DFT results

compound  symmetry  system  measured  functional  cell volume per atom [A^3/atom]
RbCuHfSe3  P21/m  -  -  r2SCAN+rVV10  25.6
Pt5NiPdSi2  I-4m2  -  -  GGA-PBEsol  15.6
SnAu₂Ca₈  C2/m, no. 12  -  -  r²SCAN  31.9
InPO₃  P4̄2₁c, no. 114  -  -  r2SCAN+rVV10  15.6
HgZr4N3  P63/mmc  -  -  r²SCAN  14.6
L21 InCo₂Fe  -  -  volume 11.67 Å³/atom (diffraction)  PET-OMat-S (machine-learned potential)  13.3
CaBaGe₄Se₁₀  P1, no. 1  -  -  SevenNet-l3i5 (machine-learned potential)  28.9
ordered LaSn₀.₂₅Ge₀.₇₅  Cm, no. 8  -  -  r²SCAN  28.4
Ni₂PtTiSi₄  Pm, no. 6  -3% uniaxial strain along [001]  -  GGA-PBEsol  13.5
CsLiYCl5  C2/c  -  -  r2SCAN+rVV10  30.8
Rh₃RuHf₄  I4/mmm, no. 139  -  -  PET-MAD-S 1.6 (machine-learned potential)  17.2
InScS₂  P6₃/mmc, no. 194  +1% biaxial strain in the (10-10) plane  -  r2SCAN+rVV10+SOC  22.4
SiTe₂ (silicon ditelluride)  P6₃mc, no. 186  -  -  r2SCAN+D4  28.0
Ca2ZnF6  P-3m1  -  -  PET-MAD-S 1.6 (machine-learned potential)  11.6
BiTlSeCl₂  Cmcm, no. 63  -  -  r2SCAN+rVV10  30.5
C40 niobium disilicide  -  -  volume 14.60 Å³/atom (diffraction)  r²SCAN  14.6